Simulation summary

| Compound | Space group | System | Theory | Remark | Result | expt. |
|---|---|---|---|---|---|---|
| Al2Ga2InN5 | Cm | - | DFT-PBEsol | doubtful | directionally averaged hole effective mass (harmonic mean) 0.955 m0 | - |
| layered RhLiO2 | - | (10-17) face, terminated by a half layer of Li, with O beneath, from the bulk band edges | DFT-r2SCAN | - | surface EA 2.34 eV | - |
| K4H2ClBr | P2/m | under biaxial strain of +3% in the (001) plane | DFT-r2SCAN | without LO-TO splitting | highest optical phonon frequency at Γ 583 cm-1 | - |
| HgC4N2H4Br2 | C2/m | (1 0 0) face, thickness t = 6.0 Å | DFT-PBEsol | - | surface EA 4.00 eV | - |
| InScSe2 | R-3m | free holes | r²SCAN + SOC | The undoped crystal's own electrons and holes change the coefficient by 10 μV/K or more up to 10¹⁹ per cm³ at 600 K and up to 10¹⁹ at 900 K, and the second set's often at heavier doping and lower temperature too. Those values hang on the gap, and on giving electrons and holes the same relaxation time. r2SCAN usually makes a gap too narrow. HSE06 gives these bands a gap of 0.44 eV | thermopower at 900 K for a doping level of 1e+18 cm⁻³ 88 μV K⁻¹; thermopower at 900 K for a doping level of 1e+19 cm⁻³ 111 μV K⁻¹; thermopower at 900 K for a doping level of 1e+20 cm⁻³ 103 μV K⁻¹ | - |
| Ge8Te7Se | R3m | - | DFT-HSE06 | - | calculated E_g (with SOC) 0.53 eV | - |
| Bi3AsTe6 | R3m | - | r²SCAN+rVV10 | - | specific heat capacity at constant volume c_V (T = 298 K) 0.167 kJ/(kg K) | - |
| anti-CdI2-type Ta2C | - | - | DFT-PBEsol | - | volume 13.6 Å3/atom | volume 13.77 Å³/atom (293 K, diffraction) |